Calculated properties

| Compound | Symmetry | experiment | Theory | Result |
|---|---|---|---|---|
| SrZn2Sb2 | P-3m1 | volume = 27.06 Å³/atom (diffraction) | r2SCAN+rVV10 | average volume per atom 27 Å^3/atom |
| W₃Sr₂Rb₂O₁₂ | C2, #5 | - | r²SCAN | enthalpy of formation -2.6 eV/atom |
| BiCaNa | Pnma, #62 | - | r²SCAN | enthalpy of formation -0.8 eV/atom |
| Tc₂LaNaO₆ | Pmn2₁, #31 | - | r2SCAN+rVV10 | mass density 6.37 g/cm^3; energy relative to the most stable decomposition products -36 meV per atom; cohesive energy 5.92 eV/atom |